Computed values

Cu2LiS4Sb in I-42m, #121 by r²SCAN → electron DOS effective mass 0.18 m0, effective density of states in the conduction band at room temperature 1.9e+18 cm^-3, E_CB2 − E_CB1 1.60 eV, mh* 0.84 m0, DOS effective mass m*_DOS (holes) 1.9 m0, effective density of states in the valence band at room temperature 6.4e+19 cm^-3
perovskite LaO3Tm, La on the Tm site (La_Tm), growth conditions most conducive to defect formation by r²SCAN with HSE06 band edges (remark: further charges may be stable) → defect formation energy of the -1 charge state for EF at the valence band edge 6.29 eV, defect formation energy of the -2 charge state for EF at the valence band edge 11.81 eV, defect formation energy of the -3 charge state for EF at the valence band edge 17.42 eV, defect formation energy of the -4 charge state for EF at the valence band edge 23.23 eV
Ir3Rh in I4/mmm, #139, (101)-oriented surface, terminated by Ir over Ir and Ir by r²SCAN → electron work function 5.02 eV
TaNbMo6 in Amm2 by r²SCAN → Drude plasma frequency 6.51 eV, √⟨v_F²⟩ 8.10 ×10⁵ m/s, ρλ 10.0 ×10⁻¹⁶ Ω m², minimum unscreened plasma frequency 6.04 eV, ħω_p (max) 6.78 eV, best-axis ρλ 9.50 ×10⁻¹⁶ Ω m²
Ag4SnZn in P4/mmm, #123 by r²SCAN → absorption cross section per particle volume (C_abs/V) for a small sphere immersed in water, 400 to 700 nm 11 μm²/μm³, absorption cross section per particle volume (C_abs/V) for a small sphere immersed in water, 700 to 1350 nm 2.4 μm²/μm³
AgCdCuS2SiTe2 in C2, #5 by PET-OMat-S (machine-learned potential) → wavenumber of the lowest-lying optical phonon at the Brillouin zone centre (negative if imaginary) 29.95 cm^-1
ceria (CeO2), Ce-site Sc (Sc_Ce) by HSE (remark: the host may rearrange around Sc_Ce(+1); the host may rearrange around Sc_Ce(+2)) → transition level ε(+1/+2) measured from the VBM 0.64 eV, transition level ε(+1/+2) measured down from the CBM 2.88 eV
Li2O2 in C2/m, #12 by r²SCAN → frequency-pressure slope of the highest phonon mode 6.2 cm-1/GPa, mode Grüneisen parameter γ(ω_max) 0.51, minimum mode Grüneisen parameter for frequencies at or above 50 cm-1 -0.67, bulk modulus 73 GPa [measured: Li2O2 (P63/mmc): bulk modulus = 94.77 GPa (powder, synchrotron XRD in a diamond anvil cell to 57 GPa)]
K2MgS2 in Ibam, #72 by r²SCAN+rVV10 → energy spacing of the two uppermost valence bands 0.24 eV
Ge3Se2Te in P2_1/m, #11, valence-band holes by HSE06 + SOC → Seebeck coefficient α for a doping density of 1e+18/cm³ at room temperature 479 μV/K, Seebeck coefficient α for a doping density of 1e+19/cm³ at room temperature 283 μV/K, Seebeck coefficient α for a doping density of 1e+20/cm³ at room temperature 99 μV/K
Ca8Co3O28Si8Zn in P-4, #81 by r²SCAN+U → 3d orbital population per Zn atom (occupied states) 9.9, mean energy of the filled zinc 3d states measured from the valence band edge -4.57 eV, 3d orbital population per Co atom (occupied states) 7.2, mean energy of the filled cobalt 3d states measured from the valence band edge -2.28 eV, 3p orbital population per Si atom (occupied states) 0.9, mean energy of the filled silicon 3p states measured from the valence band edge -5.08 eV
Cs2H2STe in Pm, #6 by r²SCAN → maximum phonon frequency at Γ (simulation cell) 2655 cm^-1